Simulation summary

1. MgMn2Br6 (space group C2/m): r2SCAN+U+rVV10 AFM ordering temperature (TN) 6.6 K, mean-field ordering temperature 12 K, Curie-Weiss temperature θCW 4.0 K
2. monoclinic BaMnP₂O₈ (space group C2/m): r2SCAN+U AFM ordering temperature (TN) 2.8 K, mean-field ordering temperature 19 K, Curie-Weiss temperature θCW -22 K
3. tetragonal CuLu₂O₄ (space group I4/mmm): r2SCAN AFM ordering temperature (TN) 196 K, mean-field ordering temperature 413 K, Curie-Weiss temperature θCW -333 K, spin-wave bandwidth 577 meV, largest spin-wave velocity 170 km/s
4. tetragonal AlV₂Nb (space group P4/mmm): r2SCAN (remark: The state that began with all its spins parallel has lost its moments, and lies 179 meV per spin above this order in r2SCAN, which is far less than parallel spins do in the model. So its spins don't follow the model, and none of these values can be relied on; may be wrong, to judge by measurements) AFM ordering temperature (TN) 2080 K, mean-field ordering temperature 2640 K, Curie-Weiss temperature θCW -1540 K, spin-wave bandwidth 814 meV, largest spin-wave velocity 210 km/s
5. monoclinic AgVO₅As (space group C2/c): r2SCAN+U AFM ordering temperature (TN) 14 K, mean-field ordering temperature 36 K, Curie-Weiss temperature θCW 30 K, spin-wave bandwidth 33 meV, largest spin-wave velocity 3.3 km/s, lowest spin-wave speed c_min 0.77 km/s
6. monoclinic CoSr₂O₃Cl (space group P2₁/m): r2SCAN AFM ordering temperature (TN) 331 K, mean-field ordering temperature 757 K, Curie-Weiss temperature θCW -674 K, spin-wave bandwidth 114 meV, largest spin-wave velocity 50 km/s; vs lab value: CoSr2O3Cl (P4/nmm): Néel temperature 330 K (by neutron diffraction, on a powder)
7. monoclinic FeCa₂N₂ (space group C2/m): r2SCAN AFM ordering temperature (TN) 105 K, mean-field ordering temperature 1290 K, Curie-Weiss temperature θCW -1280 K, spin-wave bandwidth 116 meV, largest spin-wave velocity 33 km/s, lowest spin-wave speed c_min 13 km/s
8. trigonal BaCo₂P₂O₈ (space group P3̄): r2SCAN+U AFM ordering temperature (TN) 1.8 K, mean-field ordering temperature 6.0 K, Curie-Weiss temperature θCW -10 K, spin-wave bandwidth 0.85 meV, largest spin-wave velocity 0.21 km/s; vs lab value: BaCo2P2O8 (trigonal BaMg2(AsO4)2 type, R-3): Néel temperature 3.8 K (polycrystal, helical structure, coexisting with collinear antiferromagnetic one)
9. orthorhombic HgGdRbS₃ (space group Cmcm): r2SCAN+rVV10 AFM ordering temperature (TN) 2.8 K, mean-field ordering temperature 7.4 K, Curie-Weiss temperature θCW -8.1 K, spin-wave bandwidth 0.54 meV, largest spin-wave velocity 0.28 km/s
10. monoclinic FeMgAgLaO₆ (space group Pc): r2SCAN+U AFM ordering temperature (TN) 41 K, mean-field ordering temperature 61 K, Curie-Weiss temperature θCW -45 K, spin-wave bandwidth 9.0 meV, largest spin-wave velocity 5.3 km/s, lowest spin-wave speed c_min 1.9 km/s
11. monoclinic AgPdS₂O₈ (space group C2/m): r2SCAN AFM ordering temperature (TN) 8.6 K, mean-field ordering temperature 14 K, Curie-Weiss temperature θCW -20 K, spin-wave bandwidth 8.9 meV, largest spin-wave velocity 5.2 km/s, lowest spin-wave speed c_min 2.4 km/s
12. orthorhombic CoBi₃O₆ (space group Cmc2₁): r2SCAN+U AFM ordering temperature (TN) 26 K, mean-field ordering temperature 37 K, Curie-Weiss temperature θCW -9.2 K, spin-wave bandwidth 5.6 meV, largest spin-wave velocity 2.2 km/s, lowest spin-wave speed c_min 1.3 km/s